Computed values

* LiScPuCl6 in P-31c: r²SCAN+rVV10 distance to the convex hull 38 meV atom⁻¹, atomisation energy per atom 4.28 eV/atom, N(E$_{F}$) 0.38 per eV per atom, bare electronic specific heat coefficient γ 8.10 mJ/(mol K²), volumetric mass density 3.81 g/cm^3, ΔH$_{f}$ (incl. SOC) -2.315 eV/atom
* zinc-blende gallium(III) nitride (GaN): r2SCAN mean coefficient of linear thermal expansion at T = 300 K 3.602 ppm/°C, overall Grueneisen parameter (T = 300 K) 0.833, C$_{p}$ at 300 K 35.10 J/(mol K), S_298.15 31.88 J/(mol K); vs experiment: GaN (P63mc): heat capacity = 36 J/(mol K), standard entropy = 36.5 J/(mol K) (powder, 298 K, heat-capacity calorimetry); GaN (hexagonal, P63mc): linear thermal expansion coefficient = 5.59 10⁻⁶/K